{"compound": "CsUH2Cl8", "space_group": "P-1", "method": "r2SCAN+rVV10", "cell volume per atom [Å^3/atom]": 26.6}
{"compound": "Ti₅Te", "space_group": "Cmmm", "system": "under 12 GPa pressure", "method": "SG4", "cell volume per atom [Å^3/atom]": 15.7}
{"compound": "NaH", "space_group": "Fm3̄m", "method": "PBE0", "cell volume per atom [Å^3/atom]": 13.9, "experiment": "volume 14.53 Å³/atom (diffraction)"}
{"compound": "Rb₄GeTcS₆", "space_group": "P1", "method": "r2SCAN+rVV10", "cell volume per atom [Å^3/atom]": 30.0}
{"compound": "Pd5Cd", "space_group": "C2/m", "method": "LDA", "cell volume per atom [Å^3/atom]": 14.7}
{"compound": "ordered Hf₀.₅Zr₀.₅B₂", "space_group": "Immm", "method": "MACE-MPA-0 (machine-learned potential)", "cell volume per atom [Å^3/atom]": 10.2}
{"compound": "Cd2STe", "space_group": "Pmn21", "system": "at 0.5 GPa", "method": "LDA", "cell volume per atom [Å^3/atom]": 28.0}
{"compound": "GaAcLi₂Se₃S", "space_group": "Cm", "method": "r2SCAN", "cell volume per atom [Å^3/atom]": 23.3}
{"compound": "GaBeFeV", "space_group": "F4̄3m", "method": "r2SCAN", "cell volume per atom [Å^3/atom]": 11.2}
{"compound": "CuTa2O6", "space_group": "P42/mnm", "system": "-3% uniaxial strain along [110]", "method": "PBEsol", "cell volume per atom [Å^3/atom]": 11.2}
{"compound": "PuBaK₂Br₈", "space_group": "P2/m", "method": "r2SCAN+U", "cell volume per atom [Å^3/atom]": 40.5}
{"compound": "Sn₆AgPd", "space_group": "R3̄", "method": "PBEsol", "cell volume per atom [Å^3/atom]": 24.3}
{"compound": "AgMn₂Nb₃", "space_group": "P4/mmm", "method": "PBEsol", "cell volume per atom [Å^3/atom]": 15.1}
{"compound": "NiTiGe", "space_group": "P6̄2m", "system": "under 20 GPa pressure", "method": "r2SCAN", "cell volume per atom [Å^3/atom]": 12.5}
{"compound": "MnThSe3", "space_group": "Cmcm", "method": "r2SCAN", "cell volume per atom [Å^3/atom]": 24.1, "experiment": "volume 23.95 Å³/atom (diffraction)"}
{"compound": "ordered Hf₀.₅Ti₀.₅Fe₂", "space_group": "F4̄3m", "method": "PBEsol", "remark": "doubtful", "cell volume per atom [Å^3/atom]": 12.9}
{"compound": "RaHCl", "space_group": "P4/nmm", "method": "r2SCAN+rVV10", "cell volume per atom [Å^3/atom]": 25.0}
{"compound": "MoSeTe", "space_group": "R3m", "system": "(0001) biaxial strain, ε = +1.5%", "method": "vdW-DF-cx", "cell volume per atom [Å^3/atom]": 22.6}
{"compound": "RhV₆Si", "space_group": "Pm3̄", "method": "vdW-DF3-opt1", "cell volume per atom [Å^3/atom]": 12.9}
{"compound": "AlIn₂ScN₄", "space_group": "Cmmm", "system": "-3% axial strain in the [001] direction", "method": "LDA", "cell volume per atom [Å^3/atom]": 10.8}
{"compound": "KLiSeO₃·2H₂O", "space_group": "P1", "method": "r2SCAN", "cell volume per atom [Å^3/atom]": 12.1}
{"compound": "cubic InAs", "space_group": "F4̄3m", "method": "r2SCAN", "cell volume per atom [Å^3/atom]": 28.5, "experiment": "volume 27.79 Å³/atom (diffraction)"}
{"compound": "AuNi₂CoN", "space_group": "P4/mmm", "method": "r2SCAN", "cell volume per atom [Å^3/atom]": 11.1}
{"compound": "Sc₃MgC", "space_group": "Cmmm", "method": "MACE-MPA-0 (machine-learned potential)", "cell volume per atom [Å^3/atom]": 19.6}
{"compound": "K3BiBr6", "space_group": "P21/c", "method": "r2SCAN+rVV10", "cell volume per atom [Å^3/atom]": 35.2}
{"compound": "W₄V₂Hf₃", "space_group": "Immm", "method": "PBEsol", "cell volume per atom [Å^3/atom]": 16.7}
{"compound": "Mg2Hg2S3Te", "space_group": "R3m", "method": "vdW-DF-C09", "cell volume per atom [Å^3/atom]": 26.3}
{"compound": "SnGaAu₂Ca", "space_group": "P4/nmm", "method": "r2SCAN", "cell volume per atom [Å^3/atom]": 22.2}
{"compound": "In₂Cd₂AuRh", "space_group": "P4mm", "system": "superlattice with a 1 + 1 repeat", "method": "PET-MAD-S 1.6 (machine-learned potential)", "cell volume per atom [Å^3/atom]": 22.5}
{"compound": "LuSbI₆", "space_group": "C2", "method": "rVV10", "cell volume per atom [Å^3/atom]": 41.5}
{"compound": "Zr₃Th₂Si₄", "space_group": "P2₁/c", "method": "r2SCAN", "cell volume per atom [Å^3/atom]": 21.1}
{"compound": "SnBa₄SiSe₈", "space_group": "Pm", "method": "PBEsol", "cell volume per atom [Å^3/atom]": 30.6}